Q: What does r²SCAN give for SnZnCuCrVMg in Cm?
A: The volume per atom is 16.0 Å³ per atom.

Task: estimate the r²SCAN result for InNb₂Hf in P4/mmm.
Answer: volume per atom 19.6 Å³ per atom

Q: What does AM05 give for CsCl-type TlBr in Pm-3m?
A: The volume per atom is 31.3 Å³ per atom.
As measured, it has a volume of 31.52 Å³/atom (diffraction).

Q: What does r²SCAN give for Na4Ce3TbS8 in R-3m?
A: The volume per atom is 24.4 Å³ per atom.